| Formula | Symmetry | System | Theory | Result | experiment |
|---|---|---|---|---|---|
| FeNaO3 | R-3, rhombohedral | - | PBEsol+DMFT | long-time d-shell moment in the paramagnet (maximum over sites) 2.786 μB; max. instantaneous d moment 3.063 μB | - |
| bcc aluminum | - | - | GGA-PBEsol | atomic volume 16.5 Å3/atom | Al (Fm-3m): volume 16.60 Å³/atom (diffraction) |
| Ge3V2Zr3 | P63/mcm, hexagonal | - | r2SCAN + SOC | orbital magnetic moment of vanadium with spins along c -0.022 μB; V orbital moment for magnetization along the a axis -0.025 μB | - |
| NiFe2O4(011) [Imma] [spinel (111)] on top of MoSe2(0001) [P63/mmc] | - | - | r2SCAN+rVV10 | work of separation (WoS) 0.388 J m-2; shortest distance across the interface 3.09 Å | - |
| F6InNaPd | P-31c, trigonal | - | r²SCAN | J_s 0.18 T | - |
| amorphous Si92Ti8 oxide | - | - | a learned potential | ρ 2.200 g/cm3; number density 64.465 atoms/nm³; average cation coordination number 4.015 | - |
| Cu2F8GdK | I422, tetragonal | - | HSE | calculated E_g 5.56 eV | - |
| Mg3MoO6 | C2/m, monoclinic | - | HSE | electron band mass 1.22 m_e | - |
| Mg0.875Zn0.125SiN2 | Pna21, orthorhombic | random solid solution | HSE | calculated electronic band gap E_g with SOC included 5.39 eV; calculated E_g^dir 5.92 eV; calculated band-gap bowing 0.49 eV | - |
| NaLi2Ba3H9 | P-3m1 | at 300 K | r²SCAN | wavenumber below which vibrational modes carry 50% of the heat current 55 cm⁻¹; wavenumber below which vibrational modes carry 90% of the heat current 100 cm⁻¹ | - |
| gadolinium indate | R-3c, rhombohedral | - | GGA-PBEsol | net spin moment 1.40 μB/atom | - |
| Np2Se6Tl3V | C2/m, monoclinic | - | r2SCAN+rVV10 | local magnetic moment on Np 3.52 μB; local magnetic moment on V 2.38 μB | - |
| AlGeW | F222, orthorhombic | - | r²SCAN | R at λ = 450 nm 47 %; R at λ = 550 nm 49 %; R at λ = 633 nm 51 %; R at λ = 650 nm 51 % | - |
| Br9Cs3Li2Pu | P-3m1, trigonal | - | r2SCAN+rVV10 shifted to the HSE06 gap | calculated absorption threshold measured from the band-gap energy 0.41 eV; direct absorption onset at α = 10 μm⁻¹ 4.49 eV; direct-transition absorption coefficient α(589 nm) 3.8 per μm; photovoltaic efficiency limit of a 0.5 μm film from direct optical transitions 22.1 % | - |
| CaGaF5 | C2/c | - | r²SCAN | Ga–F nearest-neighbor distance 1.84 Å; Ca–F nearest-neighbor distance 2.21 Å | - |
| Cd3Ge2K2S8 | C2, monoclinic | - | r2SCAN+rVV10 | electron effective mass for density of states calculations 0.31 m_e; N_c at 300 K 4.3e+18 cm^-3; energy distance from the lowest conduction band to the next 1.12 eV; hole effective mass m_p* 1.1 m_e; m_dh* 0.98 m_e; valence band effective density of states N_v at 300 K 2.4e+19 cm^-3 | - |